First-principles data

Formula & Symmetry & Case & expt. & Theory & Remark & Result \\
\hline
amorphous Zn$_{0.38}$Ga$_{0.35}$In$_{0.27}$O$_{1.31}$ & - & - & - & r²SCAN+rVV10 & a learned potential made the glass; this method failed its lab check; its conductivities tend to be low & Allen-Feldman thermal conductivity (100 K) 0.452 W/(m K); Allen-Feldman thermal conductivity (150 K) 0.584 W/(m K); Allen-Feldman thermal conductivity (200 K) 0.672 W/(m K); Allen-Feldman thermal conductivity (250 K) 0.731 W/(m K); Allen-Feldman thermal conductivity (400 K) 0.822 W/(m K); Allen-Feldman thermal conductivity (500 K) 0.848 W/(m K) \\
MgCN2 & R-3m & +2.25% shear strain between [11-20] and [1-100] & - & HSE06 hybrid DFT & - & calculated smallest direct gap 5.838 eV; energy relative to the unstrained cell 0.908 meV/atom; shear stress 1.183 GPa \\
monoclinic La$_4$CrOS$_6$ & No. 8 & - & - & r2SCAN meta-GGA & - & electrons per atom (filled shells, O 2p) 4.7; band centre from the valence band top (filled shells, O 2p) -4.63 eV; electrons per atom (filled shells, S 3p) 4.7; band centre from the valence band top (filled shells, S 3p) -3.25 eV \\
1:2 ordered perovskite Ba$_3$MgNb$_2$O$_9$ & - & - & static permittivity = 32 (microwave measurement) & B3LYP & - & static dielectric constant 53.3 \\
Ga5P3Se3 & Cc & temperature: 300, grain: 20 & - & Boltzmann equation in r²SCAN+rVV10 & - & mean lattice thermal conductivity at 300 K by the Boltzmann equation in r2SCAN 9.49 W/(m K); lattice thermal conductivity in its worst direction at 300 K by the Boltzmann equation in r2SCAN 5.84 W/(m K); ratio of the best direction's lattice thermal conductivity to the worst's at 300 K by the Boltzmann equation in r2SCAN 2.00; mean width of the phonons, as a share of their frequency, at 300 K by the Boltzmann equation in r2SCAN 0.67 %; share of the lattice thermal conductivity that is tunnelling between modes at 300 K by the Boltzmann equation in r2SCAN 1.42 %; mean lattice thermal conductivity in r2SCAN with dispersion forces at 300 K in grains of 20 nm 1.895 W/(m K) \\
rhombohedral Ba$_3$Te$_2$O$_9$ & No. 166 & - & - & r2SCAN meta-GGA & - & elastic constant C33 157.1 GPa; elastic constant C44 49.47 GPa; Poisson's ratio (Hill average) 0.258; longitudinal speed of sound in a polycrystal 5.201 km/s; transverse speed of sound in a polycrystal 2.971 km/s; elastic Debye temperature 403.3 K \\
Ni & Fm-3m & - & ordered moment = 0.62 μB (for Ni, neutron scattering) & optB86b-vdW & - & spin moment of Ni 0.68 μB \\
cubic Kr & No. 225 & - & - & PBEsol+D3(BJ) & - & volume 45.6 Å³ per atom \\
chalcopyrite In$_{0.5}$Al$_{0.5}$As & No. 122 & - & - & r2SCAN meta-GGA & - & refractive indices for light polarised (across c) 3.141; refractive indices for light polarised (along c) 3.103 \\
monoclinic Al$_3$O$_4$F & No. 9 & - & - & r²SCAN + spin-orbit coupling & - & r2SCAN gap with the coupling 6.36 eV \\
orthorhombic Cu$_2$InF$_6$ & No. 58 & - & - & r2SCAN meta-GGA & - & formation energy -2.08 eV per atom \\
rhombohedral (NH$_3$OH)$_3$PO$_4$ & No. 161 & - & - & r²SCAN+rVV10 shifted to the HSE06 gap & - & refractive index at long wavelengths 1.56; electronic permittivity 2.42; refractive index at 589 nm 1.57; birefringence at long wavelengths 0.021; birefringence at 589 nm 0.022; Abbe number 82 \\
tetragonal SrNb$_2$O$_5$ & No. 139 & - & - & r2SCAN meta-GGA & - & formation energy -2.98 eV per atom \\
NaCl-type LaP & - & S$_\text{P}$ & - & HSE06 hybrid DFT & - & transition level above valence band (+1/0) 0.13 eV; transition level below conduction band (+1/0) 0.00 eV \\
monoclinic Na$_3$Co$_2$MnO$_6$ & No. 12 & - & - & r²SCAN+U shifted to the HSE06 gap & - & onset of direct absorption at 1 per μm 2.91 eV; calculated onset above band gap 0.11 eV; onset of direct absorption at 10 per μm 4.36 eV; direct absorption at 589 nm 0.00 per μm; efficiency of an ideal solar cell 0.5 μm thick by direct absorption 4.3 % \\
TiAg2Sb & P4/mmm & - & - & r2SCAN meta-GGA & - & density 8.609 g/cm³; mean distance to the nearest neighbour 2.834 Å; lattice constant a 4.007 Å; lattice constant c 4.629 Å; mean distance from the Ag site to its 12 nearest neighbours 2.985 Å \\
BaGd2Si3O10 & P21/m & - & - & r2SCAN meta-GGA & - & Neel temperature 1.1 K; mean field temperature 5.6 K; Curie Weiss temperature -5.4 K; magnon bandwidth 0.37 meV; fastest magnon speed 0.16 km/s; slowest magnon speed 0.03 km/s \\
rhombohedral CdLuAsS & No. 160 & - & - & HSE06 hybrid DFT & - & lowest optical phonon at the zone centre (negative if imaginary) 34.32 cm⁻¹ \\
LaMg2AsS5 & P-1 & - & - & r²SCAN+rVV10 & - & density 3.77 g/cm³; energy above competing phases 54 meV/atom; cohesive energy 4.40 eV/atom \\
tetragonal Mg$_3$TaIr$_4$ & No. 123 & - & - & r2SCAN meta-GGA & - & bulk modulus 193 GPa \\
orthorhombic LiPd$_2$AgH$_2$ & No. 65 & - & - & r2SCAN meta-GGA & - & unscreened plasma energy of free electrons 5.79 eV; least unscreened plasma energy over polarisations 5.38 eV; lowest plasmon 1.56 eV; width of clear window above plasmon 0.00 eV; sunlight absorbed by an opaque piece 43 %; daylight through a 10 nm film 34 % \\
monoclinic NaEuAs$_2$O$_7$ & No. 5 & - & - & r²SCAN shifted to the HSE06 gap & - & onset of direct absorption at 1 per μm 3.85 eV; calculated onset above band gap 0.00 eV; onset of direct absorption at 10 per μm 4.02 eV; direct absorption at 589 nm 0.00 per μm; efficiency of an ideal solar cell 0.5 μm thick by direct absorption 0.2 % \\
orthorhombic Y$_3$RuIn$_2$ & No. 65 & - & - & r2SCAN meta-GGA & - & interband ε2 (0.5 eV) 38; interband ε2 (0.75 eV) 45; interband ε2 (1 eV) 37; interband ε2 (1.25 eV) 28; interband ε2 (1.5 eV) 23; interband ε2 (2 eV) 18 \\
orthorhombic PrCrO$_3$ & - & - & density = 6.949 g/cm³ (perovskite, from unit-cell volume) & r²SCAN+U & 4f levels left out & energy above hull 0.0 meV/atom; density 6.85 g/cm³; net moment without 4f moments 0.00 μB per formula unit \\